First-principles data

## ZrGeO4 in Cmmm
vdW-DF-cx results
volume per atom: 11.4 Å³/atom
observed: ZrGeO4 (I41/a): volume 10.41 Å³/atom (diffraction)

## alpha-ZrNI
r2SCAN+rVV10 results
volume per atom: 24.3 Å³/atom

## Ca3Zn3S5Se in #156
r2SCAN results
volume per atom: 25.4 Å³/atom

## CrTi3S8 in #166
r2SCAN+rVV10 results
volume per atom: 19.4 Å³/atom

## GaAlB2N4 in #38
PBEsol results
volume per atom: 8.2 Å³/atom

## KNaNp2Br8 in P-1
r2SCAN+U results
volume per atom: 37.0 Å³/atom

## Te in #152
r2SCAN-L results
volume per atom: 36.6 Å³/atom
observed: volume 33.99 Å³/atom (diffraction)

## Rb2ZnTe2 in #72
r2SCAN+rVV10 results
volume per atom: 38.0 Å³/atom

## Sc2CoIn in #123
r2SCAN results
volume per atom: 19.1 Å³/atom

## Mg4Cl3FAt4 in I-42m
r2SCAN+D3(BJ) results
volume per atom: 27.4 Å³/atom

## Mg6CuGa2 in #189
HISS results
volume per atom: 19.3 Å³/atom

## Au8Zn2Al in #12
r2SCAN results
volume per atom: 16.8 Å³/atom

## BaCo(PO4)F in #19
r2SCAN+U results
volume per atom: 13.2 Å³/atom
observed: volume 13.10 Å³/atom (120 K, diffraction)

## Zr6AlGe in #77
r2SCAN results
volume per atom: 21.5 Å³/atom

## MgY2GaO in #123
r2SCAN results
volume per atom: 19.0 Å³/atom

## defect chalcopyrite ZnGa2S4
r2SCAN results
volume per atom: 20.9 Å³/atom

## rock salt SrO in #225, (001)-plane biaxial strain: +0.8%
PBEsol results
volume per atom: 17.1 Å³/atom
observed: unstrained SrO (Fm-3m): volume 14.99 Å³/atom (diffraction)

## SrNd2Ga2O7 in #63
r2SCAN results
volume per atom: 12.5 Å³/atom

## LiPd2ScTe2 in #115
r2SCAN+rVV10 results
volume per atom: 20.9 Å³/atom

## As2SSe2 in #166, at a pressure of 4 GPa
CHGNet 0.3.0+D3(BJ) (machine-learned potential) results
volume per atom: 20.0 Å³/atom

## TlZnGaCl4 in P21/m
r2SCAN+rVV10 results
volume per atom: 26.6 Å³/atom

## Ra4Bi3 in #220
r2SCAN+rVV10 results
volume per atom: 46.2 Å³/atom

## Cd5S3Se2 in #8
Stillinger-Weber (force field) results
volume per atom: 25.9 Å³/atom

## Nb6AlGaC2 in Amm2, +2% biaxial strain in the (010) plane
PBEsol results
volume per atom: 14.9 Å³/atom

## rhombohedral CsGeCl3 in R3m
r2SCAN results
volume per atom: 32.4 Å³/atom

## ScInAl2N4 in P2/m, +1% biaxial strain in the (001) plane
r2SCAN results
volume per atom: 10.3 Å³/atom

## Zr2Si in I4/mcm
PBEsol results
volume per atom: 18.9 Å³/atom
observed: volume 19.29 Å³/atom (diffraction)

## MgMnV(PO4)2F2 in #2
r2SCAN results
volume per atom: 11.7 Å³/atom

## InHCl in #139, at a pressure of 2 GPa
HSE06 results
remark: doubtful: two programs disagree under PBEsol
volume per atom: 22.6 Å³/atom

## Sn7S6Se in R-3, +0.75% biaxial strain in the (11-20) plane
PBEsol results
volume per atom: 24.2 Å³/atom

## AgSc2AsSe2 in #119, uniaxial strain ε = +2% along [100]
vdW-DF3-opt2 results
volume per atom: 27.5 Å³/atom

## Zr4SiC2 in #63
r2SCAN+rVV10 results
volume per atom: 16.1 Å³/atom